Within PBEsol+DMFT, Mo-site Hf in A15 IrMo3 (16.7% Hf doping) is found to have a maximum PM-phase persistent d-shell moment of 0.149 μB and a largest unscreened (instantaneous) d-shell local moment of 1.778 μB. CaTiSi2O7 in C2 was studied in r2SCAN meta-GGA, where its band-gap shift per unit pressure equals 33.9 meV/GPa, its calculated band gap volume deformation potential equals -5.25 eV, its calculated volume deformation potential of the minimum direct band gap equals -5.25 eV and its modulus of hydrostatic compression equals 155 GPa. Within r2SCAN meta-GGA, AgS7SiY3 in P63 (temp. 600 K) is found to have a phonon frequency below which 50% of the heat is carried for a grain size of 100 nm of 51 cm⁻¹ and a phonon frequency below which 90% of the heat is carried for a grain size of 100 nm of 115 cm⁻¹. Within revPBE+D3, In4Te3 in Pnnm is found to have an atomic volume of 31.1 Å³ per atom. As measured, In4Te3 (Pnnm) has a volume of 31.62 Å³/atom (diffraction).